| Crystal | Space group | Case | Method | Remark | Atomic volume [A^3/atom] | lab value |
|---|---|---|---|---|---|---|
| monoclinic C12H13BrO3 | P2_1 | - | r2SCAN+rVV10 | - | 9.1 | - |
| trigonal ordered In0.5Al0.5N | P3m1 | -1% equibiaxial strain in (11-20) | r2SCAN | - | 12.8 | - |
| YGaTe2 | R-3m | - | r2SCAN+rVV10 | - | 30.7 | - |
| cubic Co2MnGe | Fm-3m | - | LAK | - | 12.1 | - |
| C24H40O2 | P-1 | - | r2SCAN+rVV10 | - | 7.6 | - |
| monoclinic PbCd3S4 | Pm | +0.75% equibiaxial strain in (001) | TM | doubtful: it relaxed to a cell whose proportions differ from the given one's by over 8% | 26.1 | - |
| Y2AlInI8 | P-1 | - | rVV10 | - | 41.6 | - |
| tetragonal Ba2AuInO4 | P4/mmm | - | r2SCAN | - | 18.4 | - |
| monoclinic LaSbTe3 | P2_1/m | - | r2SCAN+rVV10 | - | 31.6 | - |
| orthorhombic PbGa2Se2Te2 | Cccm | - | SCAN+rVV10 | - | 29.1 | - |
| rhombohedral Ti3S5Se | R3 | - | HSE06+D3(BJ) | - | 18.3 | - |
| Rb2LiCaBr5 | Cmc21 | - | r2SCAN+rVV10 | - | 32.3 | - |
| triclinic ordered KSbS0.5Se1.5 | P1 | - | LDA | - | 29.5 | - |
| trigonal Mo6BGe2 | P-31m | - | LDA | - | 15.7 | - |
| hemimorphite (Zn4Si2O7(OH)2·H2O) | - | - | r2SCAN | - | 11.5 | volume 11.48 Å³/atom (diffraction) |
| orthorhombic Lu2Te3 | Fddd | - | r2SCAN+rVV10 | - | 32.5 | - |
| orthorhombic Rb7Na4SrCe4F24 | Cmm2 | - | r2SCAN+U | - | 18.3 | - |
| HfVSi | Pnma | - | r2SCAN | - | 15.8 | - |
| orthorhombic Sr2SnO3Se | Ama2 | - | r2SCAN+rVV10 | - | 20.3 | - |
| CoNi3PtGe | P3m1 | - | PBEsol | - | 11.7 | - |
| hexagonal Tm2In | P6_3/mmc | at a pressure of 4 GPa | PBEsol | - | 25.2 | Tm2In (P63/mmc) at ambient pressure: volume 26.58 Å³/atom (diffraction) |
| VB3 | R-3m | +0.8% uniaxial strain along [1-100] | PET-MAD-S 1.6 (machine-learned potential) | - | 7.8 | - |
| triclinic Cs2AcPu2O7 | P1 | - | r2SCAN | - | 19.0 | - |
| orthorhombic Sr3Rh8B6 | Fmmm | - | r2SCAN | - | 14.0 | volume 13.92 Å³/atom (diffraction) |